marcasite FeS2, at 4 GPa
functional: r2SCAN
lowest optical-branch frequency at the BZ center (negative for an imaginary mode): 216.3 1/cm
average linear CTE at 300 K: 6.800 ppm/°C
heat-capacity-weighted average of the mode Grüneisen parameters at 300 K: 1.418
Cp at 300 K: 60.48 J/(mol K)
298.15 K entropy: 49.59 J/(mol K)
experiment: FeS2 (Pa-3) at ambient pressure: linear thermal expansion coefficient = 9.25 10⁻⁶/K (283 to 338 K, precision X-ray powder diffraction), Grüneisen parameter = 1.5 (at normal volume (V/V0 = 1)); FeS2 (Pnnm) at ambient pressure: heat capacity = 62.43 J/(mol K) (298.15 K, evaluated compilation); FeS2 (marcasite, Pnnm) at ambient pressure: standard entropy = 53.9 J/(mol K) (298.15 K)

calcium copper oxide (Ca2CuO3) [Immm]
functional: PBEsol
lowest optical-branch frequency at the BZ center (negative for an imaginary mode): 163.1 1/cm
average linear CTE at 300 K: 12.89 ppm/°C
heat-capacity-weighted average of the mode Grüneisen parameters at 300 K: 1.605
Cp at 300 K: 128.04 J/(mol K)
298.15 K entropy: 128.94 J/(mol K)

Mg4GeSn [R-3m]
functional: PBEsol
lowest optical-branch frequency at the BZ center (negative for an imaginary mode): 66.45 1/cm
average linear CTE at 300 K: 16.18 ppm/°C
α⊥c(300 K): 16.62 ppm/°C
linear thermal expansivity along c at 300 K: 15.31 ppm/°C
heat-capacity-weighted average of the mode Grüneisen parameters at 300 K: 1.412
Cp at 300 K: 143.16 J/(mol K)

palladium telluride (PdTe2) [Pa-3]
functional: PBEsol
lowest optical-branch frequency at the BZ center (negative for an imaginary mode): 54.63 1/cm
Cp at 300 K: 74.22 J/(mol K)
298.15 K entropy: 130.26 J/(mol K)
experiment: PdTe2 (CdI2 type, P-3m1): standard entropy = 30.25 cal/(mol K) (298.15 K, heat capacity calorimetry); PdTe2 (P-3m1): heat capacity = 18.31 cal/(mol K) (298 K)